With r²SCAN, we obtain for La6Co13In (space group I4/mcm) an elastic constant C11 of 119 GPa, an elastic constant C12 of 78.2 GPa, an elastic constant C13 of 49.6 GPa, an elastic constant C33 of 91.8 GPa, an elastic constant C44 of 18.6 GPa and an elastic constant C66 of 34.0 GPa.
With r²SCAN, we obtain for CsCl-type AuZn an elastic constant C11 of 144 GPa, an elastic constant C12 of 133 GPa and an elastic constant C44 of 53.1 GPa. As measured, AuZn (Pm-3m) has a C11 of 141.8 GPa (single crystal, ultrasonic pulse echo), a C12 of 126.3 GPa (single crystal, ultrasonic pulse echo) and a C44 of 54.52 GPa (single crystal, ultrasonic pulse echo).
Calculations on TiTa6Ru2 (space group C2/m) with r²SCAN yield an elastic constant C11 of 327 GPa, an elastic constant C12 of 164 GPa, an elastic constant C13 of 152 GPa, an elastic constant C22 of 352 GPa, an elastic constant C23 of 162 GPa and an elastic constant C33 of 350 GPa.
With r²SCAN, we obtain for Ca3Cu2Ge4 (space group C2/m) an elastic constant C44 of 43.5 GPa, an elastic constant C55 of 32.3 GPa, an elastic constant C66 of 58.9 GPa, an elastic constant C15 of -0.7 GPa, an elastic constant C25 of 0.1 GPa and an elastic constant C35 of -5.6 GPa.
Calculations on V5Se2S6 (space group C2/m) with r²SCAN yield an elastic constant C46 of 5.7 GPa.
Calculations on Yb2In (space group Pnma) with r²SCAN yield an elastic constant C11 of 49.7 GPa, an elastic constant C12 of 24.2 GPa, an elastic constant C13 of 14.3 GPa, an elastic constant C22 of 76.0 GPa, an elastic constant C23 of 30.0 GPa and an elastic constant C33 of 70.3 GPa.
Calculations on Ca(OH)2 (space group P-3m1) with r2SCAN+rVV10 yield an elastic constant C11 of 113 GPa, an elastic constant C12 of 37.1 GPa, an elastic constant C13 of 16.4 GPa, an elastic constant C33 of 54.9 GPa, an elastic constant C44 of 15.2 GPa and an elastic constant C14 of -1.7 GPa. In experiments on it, the C11 is 102 GPa (single crystal, Brillouin scattering), the C12 is 32.1 GPa (single crystal, Brillouin scattering), the C13 is 8.9 GPa (single crystal, Brillouin scattering), the C33 is 33.6 GPa (portlandite, single crystal, Brillouin spectroscopy) and the C44 is 12 GPa (portlandite, single crystal, Brillouin spectroscopy).
Calculations on Ba3CaMo2O9 (space group C2) with r2SCAN+U yield an elastic constant C46 of 7.5 GPa.
With r²SCAN, we obtain for Fe7Pt (space group Im-3m) an elastic constant C11 of 271 GPa, an elastic constant C12 of 158 GPa and an elastic constant C44 of 107 GPa.
Calculations on Sc4PN2 (space group Cmcm) with r²SCAN yield an elastic constant C11 of 287 GPa, an elastic constant C12 of 77.9 GPa, an elastic constant C13 of 74.0 GPa, an elastic constant C22 of 245 GPa, an elastic constant C23 of 97.7 GPa and an elastic constant C33 of 264 GPa.
Calculations on C8H7N5O2 (space group P-1) with r2SCAN+rVV10 yield an elastic constant C45 of -0.5 GPa, an elastic constant C46 of -1.1 GPa and an elastic constant C56 of 0.3 GPa.
Calculations on Cr2MnIrN (space group Pmm2) with r²SCAN yield an elastic constant C11 of 311 GPa, an elastic constant C12 of 120 GPa, an elastic constant C13 of 77.3 GPa, an elastic constant C22 of 307 GPa, an elastic constant C23 of 100 GPa and an elastic constant C33 of 334 GPa.
Calculations on Mg3PtIn (space group Pmmn) with r²SCAN yield an elastic constant C11 of 130 GPa, an elastic constant C12 of 27.7 GPa, an elastic constant C13 of 67.7 GPa, an elastic constant C22 of 92.7 GPa, an elastic constant C23 of 46.5 GPa and an elastic constant C33 of 100 GPa.
With r²SCAN, we obtain for YCu9In2 (space group R-3m) an elastic constant C11 of 182 GPa, an elastic constant C12 of 87.1 GPa, an elastic constant C13 of 92.2 GPa, an elastic constant C33 of 193 GPa, an elastic constant C44 of 43.5 GPa and an elastic constant C14 of 7.7 GPa.
With r2SCAN+U, we obtain for Ca2AlTiO5 (space group Cc) an elastic constant C46 of -2.5 GPa.
With r²SCAN, we obtain for Sc3RhS6 (space group R-3) an elastic constant C11 of 135 GPa, an elastic constant C12 of 40.5 GPa, an elastic constant C13 of 52.4 GPa, an elastic constant C33 of 124 GPa, an elastic constant C44 of 56.3 GPa and an elastic constant C14 of -2.5 GPa.
Calculations on C14H12N2O4Pb (space group P-1) with r2SCAN+rVV10 yield an elastic constant C44 of 10.5 GPa, an elastic constant C55 of 3.9 GPa, an elastic constant C66 of 3.4 GPa, an elastic constant C14 of -1.1 GPa, an elastic constant C15 of -1.0 GPa and an elastic constant C16 of -0.6 GPa.
With r2SCAN+rVV10, we obtain for La3PtSe2 (space group Immm) an elastic constant C11 of 120 GPa, an elastic constant C12 of 35.0 GPa, an elastic constant C13 of 65.3 GPa, an elastic constant C22 of 126 GPa, an elastic constant C23 of 37.6 GPa and an elastic constant C33 of 115 GPa.
With r²SCAN, we obtain for SrCaAuP (space group F-43m) an elastic constant C11 of 122 GPa, an elastic constant C12 of 19.4 GPa and an elastic constant C44 of 17.0 GPa.
Calculations on NbNi2Rh (space group Pmmn) with r²SCAN yield an elastic constant C44 of 93.4 GPa, an elastic constant C55 of 80.1 GPa and an elastic constant C66 of 84.9 GPa.
With r²SCAN, we obtain for Sr3Hf2ZrAs6 (space group C2/m) an elastic constant C11 of 136 GPa, an elastic constant C12 of 35.6 GPa, an elastic constant C13 of 46.7 GPa, an elastic constant C22 of 136 GPa, an elastic constant C23 of 47.0 GPa and an elastic constant C33 of 133 GPa.
With r2SCAN+rVV10, we obtain for C12H12CuN2O6S (space group C2/c) an elastic constant C44 of 3.0 GPa, an elastic constant C55 of 3.5 GPa, an elastic constant C66 of 3.2 GPa, an elastic constant C15 of -0.2 GPa, an elastic constant C25 of -2.8 GPa and an elastic constant C35 of -5.0 GPa.
With r²SCAN, we obtain for Tm2Au (space group Pnma) an elastic constant C44 of 39.9 GPa, an elastic constant C55 of 16.1 GPa and an elastic constant C66 of 39.2 GPa.
With r²SCAN, we obtain for HfPt6Ga (space group P4/mmm) an elastic constant C11 of 328 GPa, an elastic constant C12 of 197 GPa, an elastic constant C13 of 199 GPa, an elastic constant C33 of 327 GPa, an elastic constant C44 of 104 GPa and an elastic constant C66 of 110 GPa.